Simulation summary

When Al$_{2}$CrS$_{4}$ (I$\bar{4}$, tetragonal) is calculated with r2SCAN, the m* of holes parallel to the (001) plane is 12 m_0 and the effective hole mass along the crystallographic c axis is 12 m_0.

We ran r2SCAN on S$_{2}$Se$_{6}$Y$_{5}$ (P4$_{3}$32, cubic) and found that its mean atomic volume is 29.3 Å³/atom.

When gallium(III) telluride (Ga$_{2}$Te$_{3}$) (Imm2, orthorhombic) is calculated with r2SCAN, the mean atomic volume is 32.3 Å³/atom.

We ran r2SCAN+U and HSE06 on MnTi(SO4)3 (R3c) and found that its wavenumber of the most intense infrared band is 926 cm⁻¹, its integrated molar absorption coefficient of the strongest IR band is 4179 km/mol, its ΣI_IR is 21785 km/mol and its maximum polar LO phonon wavenumber is 1307 cm⁻¹.

We ran r2SCAN on interstitial O in Sr6Cu3N5 (P42mc) and found that its change in cell volume induced by one extra oxygen atom is 11.1 Å³ and its change in total magnetization of the cell upon insertion of one O atom is 1.99 Bohr magnetons.

When AuO$_{8}$PtS$_{2}$ (C2/m, monoclinic) is calculated with r2SCAN, the magnetic moment is 0.00 μ_B/atom.

We ran PBEsol on CdPbAs2 (P-4m2) (on the lattice of CdSnAs2) and found that its average DOS within approximately ±0.2 eV of the Fermi level is 0.132 states/eV per atom.

When AsBBaF$_{10}$ (Pnma, orthorhombic) is calculated with r2SCAN, the V$_{zz}$ at the Ba nucleus is 5.86 ×10²¹ V/m², the EFG asymmetry (Ba) is 0.81, the Ba quadrupolar coupling constant C$_{Q}$ (absolute value) is 33.5 MHz, the highest pure quadrupole resonance frequency of barium is 18.5 MHz, the V$_{zz}$ at the B nucleus is -0.037 ×10²¹ V/m² and the EFG asymmetry (B) is 0.85.

When AgScSe$_{4}$Si (I$\bar{4}$, tetragonal) is calculated with PBEsol, the hole effective mass (harmonic mean over directions) is 1.923 m_0, the modulus of rigidity (Hill average) is 9.29 GPa, the modulus of elasticity (Hill average) is 25.47 GPa, the c$_{11}$ is 45.93 GPa and the c$_{12}$ is 37.39 GPa.

We ran r2SCAN on a configurationally random alloy of Lu$_{2}$Ru$_{1.5}$Sn$_{0.5}$O$_{7}$ (Fd$\bar{3}$m, cubic) and found that its crystal density is 8.64 g/cm^3 and its relative volume deviation from Vegard's law is 0.0 %.

When Ag$_{2}$Ge$_{4}$Pd$_{2}$Sr$_{3}$ (Immm, orthorhombic) is calculated with r2SCAN, the mean Sr Bader volume is 19.5 Å³, the mean Pd Bader volume is 21.2 Å³, the mean Ag Bader volume is 27.4 Å³ and the mean Ge Bader volume is 24.3 Å³.

When C$_{2}$HfNb (R$\bar{3}$m, rhombohedral) is calculated with r2SCAN+DMFT at 600 K with a fixed double counting, the spectral weight on magnetic ions normalised to the total at the poorer edge of the DMFT energy gap, assigned 0 if there is no gap or a broad band sets it is 0.00 %.

We ran r2SCAN on U3Fe2Ge7 (Cmmm) and found that its mean atomic volume is 18.5 Å³/atom. As measured, it has a volume of 18.02 Å³/atom (293 K, diffraction).

We ran r2SCAN+rVV10 on ordered CdTe$_{0.25}$Se$_{0.25}$S$_{0.5}$ (I$\bar{4}$2m, tetragonal) and found that its rate of change of the top mode's frequency with pressure is 8.2 cm-1/GPa, its Grüneisen parameter γ$_{i}$ of the highest-wavenumber mode is 1.65, its γ$_{min}$ for phonon modes with ω ≥ 50 cm-1 is -1.3 and its modulus of volume elasticity is 55 GPa.

We ran HSE06 on Rb5GeP3 (Pnma) and found that its calculated minimum vertical gap between the valence and conduction bands is 1.63 eV and its calculated E$_{g}$ (with SOC) is 1.46 eV.

When Ca$_{2}$NNiPd (P4/mmm, tetragonal) is calculated with r2SCAN, the L* (CIELAB colour) is 78, the CIE a* is 3, the CIELAB yellow-blue coordinate b* is -1 and the chroma in the CIE L*a*b* colour space is 3.

We ran r2SCAN+SOC on F$_{5}$RaRh (Immm, orthorhombic) and found that its valence-band spin-orbit splitting Δ$_{SO}$ is 0.18 eV, its valence-band spin splitting Δ$_{v}$ is 0.00 meV, its valence-band spin-splitting strength α$_{v}$ is 0.00 eV Å, its spin splitting of the conduction band is 0.00 meV and its spin-splitting coefficient α for conduction electrons is 0.00 eV Å.

When Hg2O(NO3) (P21/c) is calculated with r2SCAN and r2SCAN+rVV10, the low-frequency dielectric constant is 9.8.

We ran rev-vdW-DF2 on zirconium ditelluride (ZrTe$_{2}$) (P6$_{3}$mc, hexagonal) (+2.4% [11$\bar{2}$0] uniaxial strain) and found that its average DOS within approximately ±0.2 eV of the Fermi level is 0.338 states/eV per atom, its strain energy per atom is 3.086 meV/atom and its uniaxial stress (tension positive) is 1.391 GPa.

We ran HSE06 on AgCuHgSnTe$_{4}$ (I$\bar{4}$, tetragonal) (-3% [100] uniaxial strain) and found that its calculated lowest direct bandgap is 0.208 eV.

We ran r2SCAN on Au$_{3}$Ba$_{2}$GaGe$_{4}$ (P$\bar{4}$m2, tetragonal) and found that its density of states at the Fermi level is 0.39 per eV per atom.

When Ir$_{2}$Nb$_{5}$V (P$\bar{4}$m2, tetragonal) is calculated with r2SCAN, the shear modulus of elasticity is 111 GPa, the Young's modulus of elasticity is 289 GPa, the negative ratio of transverse to axial strain is 0.30, the crystal density is 11.3 g/cm^3, the bulk modulus B is 235 GPa and the A^U is 0.46.

We ran rVV10 on lead(II) oxide (PbO) (I4/m, tetragonal) (applied [100]–[001] shear of +1.2%) and found that its calculated lowest direct bandgap is 1.231 eV. In experiments on unstrained PbO (P4/nmm), the smallest direct gap is 2.84 eV (300 K, optical absorption).

We ran r2SCAN on CoCu$_{5}$ (C2/m, monoclinic) and found that its magnetic moment is 0.00 μ_B/atom.